Cd₂P₃Cl (C2/c) by r²SCAN+rVV10 → V/N 22.2 Å³/atom; vs expt.: Cd2P3Cl (Cc): volume = 22.13 Å³/atom (diffraction)
PbIn (I4̄m2) by DFT (PBE) → V/N 30.8 Å³/atom